DFT results

Calculations on K4Cr3F12 (P4/mmm, #123) with GGA-PBE yield a calculated energy band gap of 0.00 eV.
With HSE, we obtain for CaNb2O6 (P-31m, #162) (remark: without LO-TO splitting) a highest Γ-point phonon frequency of 757 cm⁻¹. When CaNb2O6 (Pbcn) is measured, the highest zone-centre phonon is 904 cm⁻¹ (powder, FT-Raman at room temperature).
With r²SCAN, we obtain for TaNb2C3 (P-3m1, #164) a C33 of 560.9 GPa, a C44 of 248.1 GPa, a Drude ħω_p (rms average over x, y and z) of 7.126 eV, an in-plane Drude plasma frequency of 7.171 eV, an unscreened plasma frequency along c of 7.036 eV and a ρ_0λ averaged over transport directions of 8.154 10⁻¹⁶ Ω m².
Calculations on MgSb2Po2I4 (P3m1) with HSE06+D3 yield a signed distance to the hull of all other phases (positive above) of 24 meV atom⁻¹.
Calculations on Lu2Ni3Ga (R-3m, #166) with r²SCAN yield an E_form of -0.55 eV/atom.
With r²SCAN, we obtain for AuCu3-type LaPd3 ((001) biaxial strain, ε = -2.4%) a min. optical phonon freq. at Γ (imag. as negative) of 89.15 cm⁻¹.
With r²SCAN, we obtain for Ag3PO4 (Pmn21, #31) an E_form of -1.21 eV/atom. Measurements on Ag3PO4 (P-43n) find a formation enthalpy of -988.31 kJ/mol.
With DFT-LDA, we obtain for SiGe (P-6m2, #187) ((0001) plane strained biaxially by +3.6%, remaining dimensions unchanged) an elastic strain energy of 34.22 meV atom⁻¹ and an average in-plane normal stress (+ tensile, − compressive) of 6.803 GPa.
Calculations on rock-salt LaSb ((001) biaxial strain, ε = -3%) with DFT-LDA yield an average v_F of 5.699 10⁵ m/s, an elastic strain energy of 35.04 meV atom⁻¹ and an average in-plane normal stress (+ tensile, − compressive) of -6.105 GPa.
Calculations on ErAu2 (I4/mmm, #139) with r²SCAN yield a crystal density of 15.37 g/cm^3, a signed distance to the hull of all other phases (positive above) of -78 meV atom⁻¹ and a N(E_F) of 0.32 per eV per atom.
With r2SCAN+D4, we obtain for N3S4Cl (Fmm2) a crystal density of 2.08 g/cm^3 and a signed distance to the hull of all other phases (positive above) of 413 meV atom⁻¹.
With PET-MAD-S 1.6 (machine-learned potential), we obtain for Cu2MoRu (P4/mmm, #123) a min. optical phonon freq. at Γ (imag. as negative) of 90.91 cm⁻¹.
Calculations on K2PdP2 (Cmcm, #63) with r2SCAN+rVV10 yield a cell volume per atom of 25.7 Å³/atom. When K2PdP2 (Cmcm) is measured, the volume is 26.05 Å³/atom (diffraction).
With r²SCAN, we obtain for Hf2TaC3 (P-3m1, #164) a cell volume per atom of 12.0 Å³/atom.
With r²SCAN, we obtain for SrGd2B2N4 (Immm, #71) a net magnetization of 0.00 μB/atom.
With SevenNet-0 (machine-learned potential), we obtain for a neutral Cu-site vacancy (VCu) (site 1 of 2) in Cu2GaAlS4 (I-4, #82) (in-plane strain: +2.25% biaxial, plane: (001), cell size: 32 atoms, μ_i = μ_i(pure element)) a defect formation enthalpy ΔH_f of 0.28 eV.